{"compound": "P", "space_group": "C2/m", "observed": "P (black, Cmce): bulk modulus 30.4 GPa (298 K, isothermal)", "method": "r2SCAN+rVV10", "compression modulus [GPa]": 9}
{"compound": "Ag₂Br₄KRb₅", "space_group": "C2/m", "method": "r2SCAN", "GH [GPa]": 6.00, "polycrystalline Young's modulus (Hill) [GPa]": 15.37, "Voigt-Reuss-Hill Poisson ratio ν_VRH": 0.280, "longitudinal sound speed in the polycrystalline material [km s⁻¹]": 2.452, "isotropic aggregate VS [km s⁻¹]": 1.355}
{"compound": "Hg3ZnSTe3", "space_group": "R3m", "method": "PBEsol", "GH [GPa]": 15.12, "polycrystalline Young's modulus (Hill) [GPa]": 40.91, "elastic stiffness constant C11 [GPa]": 70.02, "elastic stiffness constant C12 [GPa]": 35.21, "elastic stiffness constant C13 [GPa]": 31.82, "elastic stiffness constant C33 [GPa]": 79.85}
{"compound": "chalcopyrite CdSb₂Si(101) surface", "method": "r2SCAN+rVV10", "surface energy [J m-2]": 0.65}
{"compound": "IrNiTi₂(111) surface", "space_group": "Fm3̄m", "system": "Ni termination above Ti", "method": "r2SCAN", "work function φ [eV]": 3.86}
{"compound": "InGaAs₂(112) (P4̄m2) [zincblende (110)] with a Ca₃BiN(110) (Pm3̄m) overlayer", "method": "r2SCAN+rVV10", "work per unit area to separate the interface into two free surfaces [J m-2]": 0.77, "minimum atom–atom distance between film and substrate [Å]": 2.85}
{"compound": "Eu₃Ga₄Ge₆", "space_group": "C2/m", "method": "r2SCAN", "N(EF) [per eV per atom]": 0.21}
{"compound": "BaCuDyTe₃", "space_group": "Cmcm", "method": "r2SCAN+rVV10", "size of the Cu NMR quadrupolar coupling CQ [MHz]": 3.01, "frequency of the uppermost Cu NQR line [MHz]": 1.72}
{"compound": "Ga₂PSb", "space_group": "Pmc2₁", "method": "r2SCAN", "compression modulus [GPa]": 67}
{"compound": "AcBe₂H₈Na", "space_group": "P3̄", "method": "r2SCAN", "Bader partial charge averaged over Na sites [e]": 0.87, "Bader partial charge averaged over Ac sites [e]": 2.13, "Bader partial charge averaged over Be sites [e]": 1.62, "Bader partial charge averaged over H sites [e]": -0.78}
{"compound": "CrLaO₆SnSr", "space_group": "Pc", "method": "r2SCAN+U", "E above hull [meV per atom]": 30, "mass density [g/cm3]": 6.51, "ΔHf (incl. SOC) [eV/atom]": -2.853}
{"compound": "ScRu6Ga5", "space_group": "Cmmm", "method": "r2SCAN", "average volume per atom [Å3/atom]": 13.9}
{"compound": "B₄LaMo₃O₁₂", "space_group": "R32", "method": "r2SCAN+U", "TCW [K]": -52}
{"compound": "O₄Ra₂Th", "space_group": "Pbam", "method": "HSE06", "theoretical Eg (direct) [eV]": 4.30, "theoretical band gap in the presence of spin-orbit coupling [eV]": 3.93, "theoretical minimum direct band gap with spin-orbit coupling [eV]": 4.05}
{"compound": "Al₂CaCu₄Hf", "space_group": "P6̄m2", "method": "r2SCAN", "bare Drude plasma energy [eV]": 3.98, "minimum unscreened plasma energy over polarizations [eV]": 2.23, "energy of the lowest-lying plasmon [eV]": 13.77, "solar absorptance αs (opaque) [%]": 44, "T_vis of a 10 nm film [%]": 28, "width of the energy range where the principal components of Re ε differ in sign [eV]": 0.11}
{"compound": "Bi₃Hf₅Zn", "space_group": "P6₃/mcm", "method": "r2SCAN", "Hf 5d PDOS at EF (states/eV/Hf atom)": 0.56, "Zn 3d PDOS at EF (states/eV/Zn atom)": 0.014, "Bi 6s PDOS at EF (states/eV/Bi atom)": 0.015, "Bi 6p PDOS at EF (states/eV/Bi atom)": 0.075}
{"compound": "Al₄IrRh", "space_group": "C2/m", "method": "r2SCAN", "Re εr at 633 nm wavelength": 15, "Im(ε) at 633 nm": 12}
{"compound": "cubic SeZn", "observed": "C44 44 GPa (cubic, 293 K)", "method": "r2SCAN", "elastic stiffness constant C33 [GPa]": 90.1, "elastic stiffness constant C44 [GPa]": 41.4, "elastic stiffness constant C66 [GPa]": 41.4}
{"compound": "TbHg(110) (Pm3̄m) contact to Mg₃Nb₆O₁₁(112̄0) (P3̄m1)", "method": "r2SCAN+rVV10 with HSE06 band edges", "remark": "this method failed a lab check: a barrier's change between two metals on one substrate; 4f levels left out", "electron Schottky barrier [eV]": 0.61, "hole Schottky barrier [eV]": 0.57}
{"compound": "HfTaCr", "space_group": "Imma", "method": "r2SCAN", "relative change in magnetic moment per unit volumetric strain, (dM/M)/(dV/V)": 3.47, "modulus of hydrostatic compression [GPa]": 125}
{"compound": "CdNa₂PbTe₄", "space_group": "I4̄", "method": "r2SCAN+rVV10", "lead electric field gradient (Vzz) [×10²¹ V/m²]": 8.44, "Pb-site field-gradient asymmetry parameter": 0.00, "cadmium electric field gradient (Vzz) [×10²¹ V/m²]": 5.68, "Cd-site field-gradient asymmetry parameter": 0.00, "tellurium electric field gradient (Vzz) [×10²¹ V/m²]": 50.7, "Te-site field-gradient asymmetry parameter": 0.55}
{"compound": "AlCl₉Hg₄Tl₂", "space_group": "P1", "method": "HSEsol", "ε_inf": 3.45, "lowest optical phonon frequency at Γ [cm^-1]": 13, "highest zone-centre phonon wavenumber with the longitudinal-optical (LO) correction [cm^-1]": 523}
{"compound": "Cu₂O₂Se₂Sr₂Zn", "space_group": "I4/mmm", "observed": "band gap 2.16 eV (powder, diffuse reflectance), band gap 2.2 eV", "method": "HSE06", "theoretical Eg (direct) [eV]": 1.94, "theoretical band gap in the presence of spin-orbit coupling [eV]": 1.89}
{"compound": "Al₂SnTe(001) surface", "space_group": "I4̄2d", "system": "half a layer of Al termination above SnTe", "method": "r2SCAN+rVV10", "energy of occupied surface states above the valence band maximum [eV]": 0.24, "bulk CBM minus lowest unoccupied surface-state energy [eV]": 0.44, "half the trace of the surface stress tensor (tensile positive) [N/m]": 0.4}